- Pt3AuAl8 (Pm-3m, No. 221): EAM (force field) V/N 17.5 Å^3/atom
- Ba3SnAs4 (Pnma): r2SCAN+rVV10 V/N 31.7 Å^3/atom
- V4SiC2As (P-6m2, No. 187): r²SCAN unscreened Drude ħω_p 3.85 eV, lowest volume plasmon energy E_p 22.01 eV, Q_LSP (−ε′/ε″) at 633 nm 0.02, solar absorptance α_s (opaque) 43 %, fraction of daylight transmitted by a 10-nm-thick film 26 %, spectral width of the indefinite-permittivity range 0.00 eV
- NiB (I41/amd): r²SCAN incompressibility 277 GPa
- cubic ScAl3 (110) on top of tetragonal SnO2 (100): r2SCAN+rVV10 shortest nearest-neighbour distance across the interface 1.75 angstrom, interfacial dipole -2.44 eV
- LaPt3P (I4mm, No. 107): r²SCAN (remark: metallic, and in good metals electrons carry most of the heat) Pugh's ratio B/G 2.71, speed of longitudinal sound waves 4.27 km/s, transverse sound velocity 2.12 km/s, mean sound velocity v_m 2.38 km/s, θ_D 269 K, κ_ph,min 0.68 W/mK; vs measured: LaPt3P (tetragonal antiperovskite, P4/nmm): Debye temperature 218 K (ceramic, calorimetric, specific heat)
- La11Rh4In9 (Cmmm, No. 65): r2SCAN+rVV10 total magnetic moment per atom 0.00 μB per atom
- TiVCP (P-3m1, No. 164): r²SCAN C11 366 GPa, C12 110 GPa, C13 148 GPa, C33 403 GPa, C44 205 GPa, C14 -4.9 GPa
- EuGaSnH (P3m1, No. 156): r²SCAN formation energy -0.55 eV atom⁻¹
- Sc6SnSe3 (P21/m): r²SCAN DOS at E_F with SOC 0.70 per eV per atom
- LaMgAgZn (F-43m): r²SCAN position of the reflectivity dip 510 nm, reflectivity at the dip wavelength 49 %
- C10H10BrO5P (P-1): r2SCAN+rVV10 shifted to the HSE06 gap calculated E_onset − E_g 0.05 eV, optical absorption edge at 10 μm⁻¹ (direct transitions only) 3.55 eV, α_dir(589 nm) 0.00 per μm, ideal solar cell efficiency η (thickness L = 0.5 μm, direct absorption) 1.8 %
- Sr3CuIrO6 (C2/c, No. 15), Ir-193 Mossbauer data: r²SCAN chemical isomer shift of Ir relative to iridium metal -0.72 mm/s
- Fe2O(SO4)2·7H2O (P-1, No. 2): HSE06 calculated lowest direct bandgap 3.92 eV
- Mg2Cu (Fm-3m, No. 225), in the unit cell of Mg2Ni: CHGNet 0.3.0 (machine-learned potential) (remark: without LO-TO splitting) ω_max(Γ) 218 cm^-1
- ytterbium tribromide (R-3, No. 148): HSE06 maximum absolute local magnetic moment on Yb (atomic-sphere integration) 0.97 μ_B
- Ti4CN2 (Cmmm, No. 65), spin-orbit: if heavy: anisotropic Eliashberg theory in r2SCAN anisotropic Eliashberg T_c (r2SCAN, with any spin-orbit correction) 0.0 K
- Tl2SnAs2Se6 (P-3, No. 147): r2SCAN+rVV10 6s orbital population per Tl atom (occupied states) 1.9, occupied Tl 6s band centre relative to the VBM -4.33 eV, 6p orbital population per Tl atom (occupied states) 1.0, 5s orbital population per Sn atom (occupied states) 1.3, occupied Sn 5s band centre relative to the VBM -7.78 eV, 5p orbital population per Sn atom (occupied states) 2.1
- Co44P25Fe16Ta15 glass: r²SCAN (remark: a learned potential made the glass) isochoric specific heat capacity from harmonic phonons at 500 K 0.343 J/(g K), isochoric specific heat capacity from harmonic phonons at 600 K 0.348 J/(g K)
- Cs2PoBr6 (Fm-3m, No. 225): HSE06 calculated bandgap energy 3.16 eV
- BaSrPd4Si2 (P-6m2): r²SCAN shear elastic modulus 23.1 GPa, modulus of elasticity 62.8 GPa, Poisson's ratio ν 0.36, mass per unit volume 6.71 g cm⁻³, incompressibility K 72.5 GPa, universal elastic anisotropy index 0.67
- CsCeCdSe3 (Cmcm, No. 63): GGA-PBE calculated bandgap energy 0.25 eV; vs measured: band gap 2.4 eV (orthorhombic)
- TlCrPuO6 (P-31c, No. 163): r2SCAN+U site-projected magnetic moment of Cr 2.26 μ_B, site-projected magnetic moment of Pu 2.41 μ_B, site-projected magnetic moment of O -0.10 μ_B
- strontium dithionate (R-3m, No. 166): G0W0 with spin-orbit coupling calculated bandgap energy 8.12 eV